According to DFT (r2SCAN), Sr3Ga2Si2 [Immm] has a shear modulus of 36.2 GPa, a Young's modulus of elasticity of 86.5 GPa, a Poisson's ratio ν of 0.20, a ρ_calc of 4.04 g/cm³, a bulk modulus (K) of 47.0 GPa and an elastic anisotropy index Aᵁ of 0.15. According to DFT (r2SCAN), WRuOs [Cmcm] has a shear modulus of 169 GPa and a Young's modulus of elasticity of 437 GPa. At the DFT (r2SCAN) level, La3Ga3Al2SnO14 [P321] shows a shear modulus of 50 GPa and a Young's modulus of elasticity of 135 GPa. According to DFT (r2SCAN), Sc₃GaAl [Cmcm] has a shear modulus of 40.6 GPa, a Young's modulus of elasticity of 103 GPa, a Poisson's ratio ν of 0.27, a ρ_calc of 3.82 g/cm³, a bulk modulus (K) of 75.2 GPa and an elastic anisotropy index Aᵁ of 5.1. At the DFT (r2SCAN) level, La₂NiCu [P2₁/m] shows a shear modulus of 9.6 GPa, a Young's modulus of elasticity of 26.9 GPa, a Poisson's ratio ν of 0.40, a ρ_calc of 6.89 g/cm³, a bulk modulus (K) of 45.0 GPa and an elastic anisotropy index Aᵁ of 0.92. According to DFT (r2SCAN), La₃IrPt₂Ga₃ [P6̄2m] has a shear modulus of 34.8 GPa, a Young's modulus of elasticity of 93.2 GPa, a Poisson's ratio ν of 0.34, a ρ_calc of 10.4 g/cm³, a bulk modulus (K) of 93.5 GPa and an elastic anisotropy index Aᵁ of 0.33. At the DFT (r2SCAN) level, cubic hafnium(IV) nitride [I4̄3d] shows a shear modulus of 117 GPa, a Young's modulus of elasticity of 298 GPa, a Poisson's ratio ν of 0.27, a ρ_calc of 13 g/cm³, a bulk modulus (K) of 217 GPa and an elastic anisotropy index Aᵁ of 0.10. Experiment gives it a density of 13.06 g/cm³ (cubic (c-Hf3N4)) and a bulk modulus of 227 GPa (powder, compression measurements). At the DFT (r2SCAN) level, WMo [Cmmm] shows a shear modulus of 144 GPa, a Young's modulus of elasticity of 372 GPa, a Poisson's ratio ν of 0.29, a ρ_calc of 14.7 g/cm³, a bulk modulus (K) of 297 GPa and an elastic anisotropy index Aᵁ of 0.10.